* Ca3YZr2N6, (010)-oriented slab, t_film ≈ 10 Å, surface ∥ parent {11-20}_hex, Mg replacing the outermost Ca: HSE06 work function 4.92 eV
* α-GeTe (space group R3m): r2SCAN volume 28.0 Å³/atom [measured: GeTe (Fm-3m): volume = 27.16 Å³/atom (diffraction)]
* Ba2Mg6Au3 (space group P-62m, #189): r2SCAN absorption of a small sphere in water (400 to 700 nm) 32 μm²/μm³, absorption of a small sphere in water (700 to 1350 nm) 3.4 μm²/μm³
* SrRh6SiSb3 (space group P-6m2, #187): r2SCAN unscreened plasma energy of free electrons 3.10 eV, least unscreened plasma energy over polarisations 3.02 eV, lowest plasmon 17.83 eV, sunlight absorbed by an opaque piece 46 %, daylight through a 10 nm film 22 %, width of hyperbolic range 0.00 eV
* Au2AgIn (space group I4/mmm): r2SCAN plasma frequency 8.73 eV, rms Fermi velocity 14.2 ×10⁵ m/s, resistivity times mean free path 9.20 ×10⁻¹⁶ Ω m², lowest plasma frequency 8.58 eV, highest plasma frequency 9.03 eV, resistivity times mean free path along best axis 8.63 ×10⁻¹⁶ Ω m²
* BaSrTi2N4 (space group I-4, #82): PBEsol mean electronic relative permittivity 7.452, long-wavelength refractive index (mean over directions) 2.730, birefringence (extraordinary less ordinary index) -0.138
* C16H20BrN (space group P21, #4): r2SCAN+rVV10 electron effective mass 7.30 m_e
* LaNb4O6 (space group P4/mmm, #123): r2SCAN shear modulus 115 GPa, Young's modulus 293 GPa
* W3MoGe2Si6 (space group C2/m, #12), Al_Ge, Al doping level: 16.7%: r2SCAN density of states within about 0.4 eV of the Fermi level 0.169 states/eV per atom
* Mg2CdS3 (space group Fdd2, #43): HSE06 magnetic moment 0.00 μB/atom
* Sr2Mn2O5 (space group Pbam, #55), temp. 300 K: r2SCAN+U median free path (heat carriers) 20 nm, median speed (heat carriers) 3.4 km/s, median lifetime (heat carriers) 5.8 ps
* Ir3PtGe4 (space group P4/mmm, #123): HSE06 density of states within about 0.2 eV of the Fermi level 0.458 states/eV per atom
* HgGeS (space group P3m1, #156), ε_biax = +1.2% in the (0001) plane: rVV10 volume 26.6 Å³/atom
* MnGa2Al6 (space group P-62m, #189): r2SCAN+rVV10 (remark: doubtful) density of states within about 0.2 eV of the Fermi level 0.295 states/eV per atom
* Tm4Zr3O12 (space group P-1, #2): HSE06 (remark: 4f levels left out) theoretical least direct gap 6.03 eV
* Ca2CuO3(112) surface (space group Immm, #71): r2SCAN surface energy 1.19 J/m2
* YScSe2 (space group R-3m, #166): PBEsol volume 21.3 Å³/atom
* Pd6AuTe (space group Fm-3m, #225): r2SCAN density 12.48 g/cm³, energy above competing phases 34 meV/atom, cohesive energy 3.94 eV/atom, states at Fermi level 0.84 per eV per atom
* Cs2Pu2HfSe6 (space group C2/m): r2SCAN+rVV10 shifted to the HSE06 gap theoretical onset above band gap 0.81 eV, onset of direct absorption at 10 per μm 2.64 eV, direct absorption at 589 nm 0.00 per μm, efficiency of an ideal solar cell 0.5 μm thick by direct absorption 9.3 %
* Sn4AsSbBr2 (space group P2/m): r2SCAN volume 30.4 Å³/atom
* LiPdP (space group F-43m, #216): MACE-MPA-0 (machine-learned potential) shear modulus (Hill average) 25.69 GPa, Young's modulus (Hill average) 69.82 GPa, elastic constant C11 117.5 GPa, elastic constant C12 64.93 GPa, elastic constant C44 25.31 GPa, Poisson's ratio (Hill average) 0.359
* Sr2Cu15Ga2 (space group R-3m, #166): r2SCAN interband ε2 (0.5 eV) 150, interband ε2 (0.75 eV) 74, interband ε2 (1 eV) 43, interband ε2 (1.25 eV) 29, interband ε2 (1.5 eV) 18, interband ε2 (2 eV) 12
* Ga2GeTe (space group I-42d, #122): r2SCAN density 5.31 g/cm³, energy above competing phases -20 meV/atom, cohesive energy 3.20 eV/atom
* MnPd2Ag (space group I4/mmm): r2SCAN states at the Fermi level 0.32 per eV per atom